Computed values

At the DFT-PBEsol level, InPtSi [P4/nmm] (-0.75% uniaxial deformation along [110]) shows a density of states N(E) averaged over approximately EF ± 0.2 eV of 0.322 states/eV per atom, an E_strain of 0.247 meV atom⁻¹ and a uniaxial normal stress (compression negative) of -0.677 GPa.
According to DFT (r2SCAN), CuO4Sc2 [P21/c] has a D_calc of 4.50 g/cc, an energy relative to competing phases of 63 meV atom⁻¹ and an E_coh per atom of 6.24 eV atom⁻¹.
According to DFT-PBEsol, Na6Po2Te [Immm] has a calculated VBM–CBM gap of 1.43 eV.
In experiments on Zr (P6/mmm), the longitudinal speed of sound is 4.996 km/s (polycrystal, ultrasonic interferometry at about 7-11 GPa), the transverse speed of sound is 2.616 km/s (polycrystal, ultrasonic interferometry at about 7-11 GPa) and the Debye temperature is 306.1 K (polycrystal, from elastic constants, from ultrasonic speeds at about 7-11 GPa). In experiments on Zr (P63/mmc), the mean speed of sound is 2.692 km/s (polycrystal, 298 K, Debye average of ultrasonic velocities). According to DFT (r2SCAN), ω-Zr [P6/mmm] (remark: metallic, and in good metals electrons carry most of the heat) has a Wiedemann–Franz electronic thermal conductivity at 300 K of 18 W/mK, a K/μ of 1.98, a longitudinal acoustic velocity of 4.99 km s⁻¹, a transverse sound velocity of 2.74 km s⁻¹, a Debye sound velocity vD of 3.06 km s⁻¹, a Debye temperature θD of 320 K and a minimum lattice thermal conductivity of 0.72 W/mK.
At the hybrid DFT (HSE06) level, a (001)-oriented film of SY (thickness ≈ 11 Å, Mn substituted for the outermost Y) shows a magnetization M of 1.11 μ_B/atom.
At the DFT (r2SCAN) level, Ag2CdSiSe2S2 [Fmm2] shows an elastic constant C11 of 81.6 GPa, an elastic constant C12 of 39.6 GPa, an elastic constant C13 of 49.0 GPa, an elastic constant C22 of 92.4 GPa, an elastic constant C23 of 52.1 GPa and an elastic constant C33 of 73.6 GPa.
According to r2SCAN+U, Li2O4Pu [Pnma] has a nearest-neighbour Pu–O distance of 1.86 Å and a nearest-neighbour Li–O distance of 1.89 Å.
According to r2SCAN+U, Fe2O7Pt2 [Fd-3m] has a shear modulus G of 110 GPa, a Young's modulus (Y) of 283 GPa, a negative ratio of transverse to axial strain of 0.29, a D_calc of 8.90 g/cc, a bulk modulus of 228 GPa and a universal elastic anisotropy index of 0.23.
At the MS1 level, Bi2Sr3 [P-3m1] (remark: doubtful: it includes the strain energy of another functional's geometry) shows a formation energy from the elements of -0.92 eV atom⁻¹.
According to DFT (r2SCAN), Ta6NiAu [Pm-3] has an imaginary part of the dielectric constant due to interband transitions at 3 eV of 15 and an imaginary part of the dielectric constant due to interband transitions at 5 eV of 8.9.
According to DFT (r2SCAN), Ga5La12Sn [Immm] has an average partial charge on lanthanum by Bader partitioning of 0.86 e, an average partial charge on gallium by Bader partitioning of -1.64 e and an average partial charge on tin by Bader partitioning of -2.11 e.
At the DFT (r2SCAN) level, C2SnTeTi4 [P-6m2] shows an unscreened intraband plasma energy of 3.62 eV, a lowest principal unscreened plasma frequency of 2.05 eV, a lowest plasmon energy of 16.78 eV, a solar absorptance αs (opaque) of 46 %, a visible light transmittance of a 10 nm film of 29 % and a hyperbolic bandwidth of 0.00 eV.
At the DFT (r2SCAN) level, a (31-1) slab of C2La2Se [C2/c] shows a surface energy of 0.61 J m-2.
According to DFT (r2SCAN), a (001) slab of Pd3Sr3Zn [Cmcm] (outermost layer SrPd, subsurface Sr) has a WF of 2.85 eV.
According to hybrid DFT (HSE06), the (010) surface of GaAl3N4 [Pm] (ending in GaAlN2 over Al2N2, from the bulk band edges) has a valence band maximum below the vacuum level of 6.71 eV.
According to r2SCAN+rVV10 shifted to the HSE06 gap, Rb2S2SeTi [Cmcm] has a refractive index for 589 nm light polarised parallel to the a-axis of 2.30, a n (E ∥ b, λ = 589 nm) of 2.50 and a refractive index n in the crystallographic c direction at λ = 589 nm of 3.57.
At the r2SCAN+rVV10 level, MoSSe3W [P3m1] shows an average partial charge on tungsten by Bader partitioning of 1.32 e, an average partial charge on molybdenum by Bader partitioning of 1.05 e, an average partial charge on selenium by Bader partitioning of -0.54 e and an average partial charge on sulfur by Bader partitioning of -0.75 e.
According to DFT (r2SCAN), Zr2OS3 [C2/m] has an elastic constant C11 of 106 GPa, an elastic constant C12 of 38.2 GPa, an elastic constant C13 of 34.8 GPa, an elastic constant C22 of 122 GPa, an elastic constant C23 of 12.5 GPa and an elastic constant C33 of 153 GPa.
At the r2SCAN shifted to the HSE06 gap level, HgP14Pb [Pnma] shows a calculated absorption threshold measured from the band-gap energy of 0.20 eV, an absorption threshold for vertical transitions at α = 10 μm⁻¹ of 2.55 eV, a direct absorption coefficient at 589 nm of 0.17 per μm and an ideal solar cell efficiency for a 0.5 μm thick absorber with direct absorption only of 16.6 %.
At the r2SCAN+rVV10 level, CaMgSe4Sr2 [P2/m] (T/K = 600) shows a lattice thermal conductivity along the a axis within a single 100 nm grain of 1.2 W/mK, a lattice thermal conductivity κL of an individual 100 nm crystallite along the b axis of 1.2 W/mK and a κL along c in a single 100 nm grain of 1.2 W/mK.
According to DFT (r2SCAN), ilmenite-type Cl3MnNa ((11-20) biaxial strain, ε = -1.5%) has a frequency of the lowest Γ-point optical mode (negative values denote imaginary frequencies) of 87.34 cm-1.
According to rev-vdW-DF2, Cd substituting for Sn in alpha-SnO [P4/nmm] (1 in 16) has a density of states N(E) averaged over approximately EF ± 0.4 eV of 0.057 states/eV per atom.
According to Boltzmann equation in r2SCAN, F6PdTi [R-3] (remark: without scattering by spins) has a ratio of maximum to minimum directional lattice thermal conductivity at 300 K from the Boltzmann transport equation with the r2SCAN functional of 1.39, a minimum principal component of κph(300 K) from the BTE at the r²SCAN level of 4.22 W/mK and a lattice thermal conductivity (κxx + κyy + κzz)/3 at 300 K in r2SCAN of 4.78 W/mK.
According to DFT (r2SCAN), Au6InZn [Fmmm] has an avg. Bader vol. (Au) of 19.3 Å^3, an avg. Bader vol. (Zn) of 12.0 Å^3 and an avg. Bader vol. (In) of 15.1 Å^3.